PBEsol+DMFT at 600 K gives Ti6ON5 (C2/m) a magnetic-ion PDOS normalized to the total DOS at the poorer DMFT gap edge (0 when the gap is absent or determined by a wide band) of 0.00 %.
r2SCAN meta-GGA gives Ta6MnGa2 (P-62m) a C_abs/V of a small sphere in water (400–700 nm) of 12 μm²/μm³ and a C_abs/V of a small sphere in water (700–1350 nm) of 4.3 μm²/μm³.
r2SCAN meta-GGA gives Y2ZnAl3 (P63/mmc) a spectral reflectance R(λ) at 450 nm of 52 %, a spectral reflectance R(λ) at 550 nm of 53 %, a spectral reflectance R(λ) at 633 nm of 55 % and a spectral reflectance R(λ) at 650 nm of 55 %.
r2SCAN meta-GGA gives LaCu2GeSi (I4mm) a wavelength of the dip in reflectivity of 570 nm and a reflectivity at the bottom of the spectral dip of 46 %.
r2SCAN with HSE06 band edges gives a magnesium self-interstitial in geikielite (MgTiO3) (at the defect's most favorable μ limit) (remark: further charges may be stable) a formation energy at the VBM for charge state +2 of -6.50 eV, a formation energy at the VBM for charge state +1 of -2.25 eV and a formation energy at the VBM for charge state 0 of 1.97 eV.
r2SCAN meta-GGA predicts that Ca3Ag2Au (P4/mmm) has a density of states at the Fermi level of 0.78 per eV per atom.
MACE-MPA-0 (machine-learned potential) gives Co3Al2 (R-3m) (+1.6% uniaxial strain along [0001]) a V/N of 12.9 Å3/atom.
r2SCAN meta-GGA gives Cs2PtTeO6 (P-3m1) (absolute temperature 300 K) an isochoric heat capacity per unit volume of 1.67 MJ/(m³ K) and a percentage ratio of third-order to harmonic forces under classical thermal sampling of 15.
When unstrained BaSi2 (P-3m1) is measured, the volume is 25.20 Å³/atom (diffraction). r2SCAN meta-GGA predicts that trigonal BaSi2 (under biaxial strain of -0.75% in the (10-10) plane) has a V/N of 25.3 Å3/atom.
r2SCAN+rVV10 gives a (100) slab of Cd2TeSe (P-4m2) a surface formation energy of 0.41 J m⁻².
r2SCAN+rVV10 gives cubic SrTiO3(100)/rhombohedral NaYS2(10-14) a work of separation (WoS) of 1.73 J m⁻², a minimum interfacial distance of 2.40 Å and an interface dipole of -0.354 eV.
HSE06+SOC predicts that AlxGa1−xN (x = 0.4375)/AlN, pseudomorphic on AlN(10−10) has a conduction-band edge of the second layer above that of the first layer of 0.779 eV, a calculated band gap Eg of the first layer of 4.33 eV and a calculated band gap Eg of the second layer of 5.64 eV.
r2SCAN+rVV10 predicts that BaY2Se4 (Pnma) has an electron m* (∥ b) of 0.29 mₑ, an effective electron mass in the c direction of 0.64 mₑ and an electron effective mass along the a axis of 1.1 mₑ.
r2SCAN meta-GGA gives the (10-2) surface of Ti8O15 (C2/m) a surface formation energy of 0.86 J m⁻².
HSE06 hybrid DFT gives alpha-Zn3V2O8 (temperature: 300) a κL along c at room temperature (HSE06, phonon BTE) of 2.82 W m-1 K-1.
r2SCAN meta-GGA predicts that Ca13Mg2 (P-1) has an elastic tensor component C24 of -1.3 GPa, an elastic tensor component C25 of 3.9 GPa, an elastic tensor component C26 of -1.4 GPa, an elastic tensor component C34 of 1.2 GPa, an elastic tensor component C35 of -9.5 GPa and an elastic tensor component C36 of 1.5 GPa.
r2SCAN+rVV10 predicts that Y6PtTe2 (P-62m) has a site-projected magnetic moment of Pt of 0.05 μ_B.
r2SCAN meta-GGA predicts that BaSr2Ca2O5 (C2/m) (remark: doubtful) has a mh* (harmonic average over directions) of 0.950 mₑ.
PBEsol+SOC predicts that Hf3AlN (Cmcm) has an electrical resistivity at 300 K of 29.0 μΩ-cm.
r2SCAN+rVV10 gives K2MnP2S6 (P21/c) an electron effective mass at 13° from [10−1] of 5.0 mₑ, an electron m* (∥ b) of 6.2 mₑ and an electron effective mass at 8° from [101] of 17 mₑ.
r2SCAN+SOC predicts that CsAgCeBr6 (P-31c) has a spin splitting ΔEVB of 0.00 meV, a linear-in-k valence-band spin-splitting parameter of 0.00 eV Å, a spin splitting of the conduction band of 0.00 meV and a linear spin-splitting coefficient of the conduction band of 0.00 eV Å.
r2SCAN+rVV10 gives CsRbSnF4 (I4mm) an electron effective mass m* of 0.60 mₑ.
r2SCAN meta-GGA gives Sc3RhPt2Ga3 (P-62m) a scandium 3d occupation number per atom of 1.8, a centroid of the occupied Sc 3d PDOS (EF = 0) of -2.49 eV, a rhodium 4d occupation number per atom of 8.4, a centroid of the occupied Rh 4d PDOS (EF = 0) of -2.68 eV, a platinum 5d occupation number per atom of 9.0 and a centroid of the occupied Pt 5d PDOS (EF = 0) of -3.81 eV.
r2SCAN+SOC gives BaMg2P2 (P-3m1) a thermoelectric power of the undoped crystal at 900 K of -258 uV/K.